Simulation summary

With PBEsol, we obtain for tetragonal Ti2Rh2SnSb (space group I-42d) a volume of 19 Å³ per atom.

With r2SCAN+rVV10, we obtain for monoclinic AgCuGeTe3 (space group Cc) a volume of 28 Å³ per atom.

With r2SCAN, we obtain for CsCl-type ZrRu (+3% isotropic strain within the (001) plane) a volume of 18 Å³ per atom. Experiment gives unstrained ZrRu (Pm-3m) a volume of 17.16 Å³/atom (diffraction).

Calculations on orthorhombic strontium diiodide (space group Pca2_1) with r2SCAN+rVV10 yield a volume of 42 Å³ per atom. Experimentally, SrI2 (Pbca) has a volume of 41.18 Å³/atom (diffraction).